{"formula": "half-Heusler yttrium platinum bismuth", "xc": "r²SCAN+rVV10", "remark": "metallic, and in good metals electrons carry most of the heat", "Pugh's ratio B/G": 2.11, "longitudinal wave velocity [km s⁻¹]": 3.87, "transverse sound velocity [km s⁻¹]": 2.09, "average sound velocity [km s⁻¹]": 2.33, "Debye temperature (ΘD) [K]": 238, "κ_min [W/(m·K)]": 0.53, "experimental value": "Debye temperature = 222 K (single crystal, calorimetric, relaxation calorimetry)"}